Compound & Symmetry & Case & measured & Method & Remark & Result \\
\hline
WMo$_3$Se$_2$S$_6$ & P$\bar{6}$m2 & S vacancy, on the 2g position, fractional coordinates 0, 0, 0.31 & - & r2SCAN+rVV10 with HSE06 band edges & - & unpaired electron count at charge 0 0.00; unpaired electron count at charge -1 1; unpaired electron count at charge -2 0.00 \\
Co$_2$NiAl$_3$ & P$\bar{3}$m1 & - & - & DFT (r2SCAN) & - & bulk modulus 177 GPa \\
C$_8$H$_2$Cl$_5$N & P2$_1$/m & - & - & hybrid DFT (HSE06) & - & calculated direct band gap 3.52 eV; calculated E$_g$^SOC 3.46 eV \\
LiScSn2O6 & R3 & -2.4% uniaxial strain along [0001] & - & DFT (PBEsol) & - & calculated minimum direct band gap 2.916 eV \\
Sr2CaPd7Pt2 & R-3m & - & - & DFT (r2SCAN) & - & magnetisation μ$_{0M}$ 0.046 T; spin polarization at the Fermi level 18 % \\
Hf3ZrO8 & P1 & Zr vacancy & - & hybrid DFT (HSE06) & - & (+1/0) charge transition level above the VBM 1.19 eV; (+1/0) charge transition level below the CBM 4.59 eV; (0/−1) charge transition level above the VBM 1.60 eV; (0/−1) charge transition level below the CBM 4.18 eV; (−1/−2) charge transition level above the VBM 1.70 eV; (−1/−2) charge transition level below the CBM 4.08 eV \\
Sc$_2$RuAu & P4/mmm & - & - & DFT (r2SCAN) & - & volume-normalised absorption cross-section of a small spherical particle in water over 400–700 nm 19 μm²/μm³; volume-normalised absorption cross-section of a small spherical particle in water over 700–1350 nm 5.3 μm²/μm³ \\
ZnInAlTe$_4$ & I$\bar{4}$ & - & - & r2SCAN and r2SCAN+rVV10 & signs depend on the cell's orientation & ionic contribution to the electro-optic coefficient r$_{41}$ 0.76 pm/V; ionic contribution to the electro-optic coefficient r$_{63}$ 0.25 pm/V; ionic contribution to the electro-optic coefficient r$_{51}$ 0.28 pm/V; ionic contribution to the electro-optic coefficient r$_{13}$ 0.21 pm/V \\
HfTi$_4$O$_{10}$ & P4$_2$/mnm & - & - & DFT (r2SCAN) & - & volume 10.8 A^3/atom \\
Ba2Ho(BO3)2Cl & P21/m & - & - & r2SCAN shifted to the HSE06 gap & - & refractive index in the long-wavelength limit 1.75; optical permittivity ε$_{opt}$ 3.05; optical constant n at 589 nm 1.77; zero-frequency electronic birefringence Δn(0) 0.065; birefringence at 589 nm 0.068; Abbe no. 55 \\
Pd$_3$BiAs & Immm & - & - & DFT (r2SCAN) & - & first-neighbor distance r(Pd–As) 2.55 Å; first-neighbor distance r(Pd–Bi) 2.76 Å \\
BaIrB & Cmce & - & - & DFT (r2SCAN) & - & imaginary part of the interband dielectric function at 0.5 eV 47; imaginary part of the interband dielectric function at 0.75 eV 18; imaginary part of the interband dielectric function at 1 eV 23; imaginary part of the interband dielectric function at 1.25 eV 19; imaginary part of the interband dielectric function at 1.5 eV 16; imaginary part of the interband dielectric function at 2 eV 13 \\
YAcCr2O8 & F222 & - & - & r2SCAN+U shifted to the HSE06 gap & - & refractive index n along [100] at λ = 589 nm 2.44; refractive index at 589 nm for light polarized along b 2.26; refractive index along the c axis at 589 nm 2.26 \\
Mg2GeO4 & Imma & +1% uniaxial strain along [001] & unstrained Mg2GeO4 (Fd-3m): volume = 10.01 Å³/atom (diffraction) & hybrid DFT (HSE06) & - & volume 10.3 A^3/atom \\
PbH3BrClF & Pnma & - & - & rVV10 & - & enthalpy of formation -0.22 eV per atom \\
Cs2UCl6 & P-3m1 & - & - & r2SCAN+U shifted to the HSE06 gap & - & refractive index in the long-wavelength limit 1.70; optical permittivity ε$_{opt}$ 2.91; optical constant n at 589 nm 1.73; zero-frequency electronic birefringence Δn(0) 0.021; birefringence at 589 nm 0.024; Abbe no. 38 \\
Bi2GeS & I-42d & on the lattice of Tl2GeS & - & hybrid DFT (HSE06) & - & calculated band gap E$_g$ 0.00 eV \\
MgLa3Y2 & P4/mmm & - & - & SevenNet-0 (machine-learned potential) & - & volume 33.7 A^3/atom \\
Ba$_8$Ga$_{10}$O$_5$(BO$_3$)$_{12}$ & P$\bar{1}$ & - & - & DFT (r2SCAN) & - & energy separation between the two highest valence bands 0.00 eV \\
Zr$_2$SeS$_3$ & Pmn2$_1$ & - & - & r2SCAN+rVV10 & - & bulk modulus −V(∂P/∂V) 27.7 GPa \\
CsAgPSe3 & P21/c & - & - & r2SCAN+rVV10 & - & bulk modulus 19 GPa \\
PdSnSe & Pca2$_1$ & - & - & Meep, on r2SCAN & - & wire-grid polarizer extinction ratio at 365 nm 31.1 dB; wire grid polarizer transmission (365 nm) 67 % \\
ZnIn$_8$Sn$_2$ & C2/m & - & - & DFT (r2SCAN) & - & bare plasma frequency ω$_{pl}$ 7.77 eV; rms band velocity at the Fermi level 12.1 ×10⁵ m/s; product of resistivity and mean free path 10.3 ×10⁻¹⁶ Ω m²; lowest free-carrier plasma energy 7.34 eV; maximum plasma frequency 8.07 eV; best-axis ρλ 9.70 ×10⁻¹⁶ Ω m² \\
CaNb2F12 & C2 & - & - & r2SCAN+rVV10 & without LO-TO splitting & highest-frequency Γ mode without LO–TO splitting 746 cm-1 \\